{"formula": "montebrasite (LiAl(PO4)(OH))", "xc": "r2SCAN", "remark": "without LO-TO splitting", "highest-frequency Γ mode without LO–TO splitting [1/cm]": 3550}
{"formula": "InGa3AlSb5", "sg": "R3m", "xc": "PET-OMAD-S (machine-learned potential)", "remark": "without LO-TO splitting", "highest-frequency Γ mode without LO–TO splitting [1/cm]": 316}
{"formula": "Zr2Co2Ni", "sg": "Immm", "xc": "r2SCAN", "remark": "without LO-TO splitting", "highest-frequency Γ mode without LO–TO splitting [1/cm]": 266}
{"formula": "WC-type RuB", "case": "+1% biaxial strain in the (10-10) plane", "xc": "HSE06", "remark": "without LO-TO splitting", "highest-frequency Γ mode without LO–TO splitting [1/cm]": 529}
{"formula": "FeCuN", "sg": "#129", "case": "at 12 GPa", "xc": "SevenNet-l3i5 (machine-learned potential)", "remark": "without LO-TO splitting", "highest-frequency Γ mode without LO–TO splitting [1/cm]": 677}
{"formula": "La2SeF2Cl2", "sg": "#166", "case": "+1.2% uniaxial strain along [1-100]", "xc": "r2SCAN+D3(BJ)", "remark": "without LO-TO splitting", "highest-frequency Γ mode without LO–TO splitting [1/cm]": 321}
{"formula": "Sr3BPO3", "sg": "#194", "xc": "PBEsol", "remark": "without LO-TO splitting", "highest-frequency Γ mode without LO–TO splitting [1/cm]": 1243}
{"formula": "Ga2SeS", "sg": "#160", "experimental value": "GaSe0.5S0.5 (alloy, layered hexagonal, P63/mmc): highest zone-centre phonon 340 cm⁻¹ (Raman spectroscopy)", "xc": "LDA", "remark": "without LO-TO splitting", "highest-frequency Γ mode without LO–TO splitting [1/cm]": 347}